We ran DFT-r2SCAN on monoclinic ScGaAl₂O₆ (C2/c) and found that its hole effective mass along [101̄] is 1.1 m_e, its hole mass along the b-axis is 4.2 m_e and its valence-band hole effective mass at an angle of 27° to the reciprocal axis c* is 15 m_e.
We ran r²SCAN+U+rVV10 on tetragonal Li₂MnI₄ (I4̄2m) and found that its in-plane (ab) hole effective mass is 2.2 m_e and its hole effective mass along c is 1.5 m_e.
We ran r²SCAN+rVV10 on hexagonal CdS (P6₃mc) and found that its in-plane (ab) hole effective mass is 1.2 m_e and its hole effective mass along c is 1.2 m_e. When CdS (wurtzite, P63mc) is measured, the hole mass is 0.7 m_e (in the basal plane, A valence band) and the hole mass is 0.81 m_e (along c, B valence band).
When triclinic C₁₂H₁₄N₂O₅ (P1̄) is calculated with r²SCAN+rVV10, the hole mass along the b-axis is 8.8 m_e and the m_h* (9° from a*) is 20 m_e.
We ran DFT-r2SCAN on Ca3EuN2I2 (Pm) and found that its hole mass along the b-axis is 20 m_e.
When triclinic FrCuFeF₆ (P1) is calculated with r²SCAN+U, the hole effective mass along a direction 8° from [011] is 23 m_e.
When monoclinic Ca₂RhSnO₆ (P2₁/c) is calculated with DFT-r2SCAN, the hole effective mass m_h* at 2° from [001] is 2.6 m_e, the hole mass along the b-axis is 2.7 m_e and the m_h* (2° from a*) is 18 m_e.
When KBiP2Se6 (P21) is calculated with r²SCAN+rVV10, the hole effective mass m_h* at 19° from [001] is 0.94 m_e, the hole mass along the b-axis is 3.4 m_e and the m_h* (19° from a*) is 4.0 m_e.
We ran DFT-r2SCAN on orthorhombic RbK₂PuO₅ (Immm) and found that its hole mass along the b-axis is 5.7 m_e, its hole effective mass along c is 6.7 m_e and its m*_h,a is 10 m_e.
When trigonal NaBaLaBr₆ (P3̄1c) is calculated with r²SCAN+rVV10, the in-plane (ab) hole effective mass is 16 m_e and the hole effective mass along c is 2.1 m_e.
When rhombohedral BS is calculated with r²SCAN+rVV10, the in-plane (ab) hole effective mass is 1.7 m_e and the hole effective mass along c is 0.26 m_e. Experiment gives it a hole mass of 0.93 m_e (in the basal plane, 295 K, micro-ARPES).
We ran r²SCAN+rVV10 on orthorhombic Rb₃VO₂S₂ (Fmm2) and found that its hole mass along the b-axis is 0.92 m_e, its hole effective mass along c is 1.6 m_e and its m*_h,a is 23 m_e.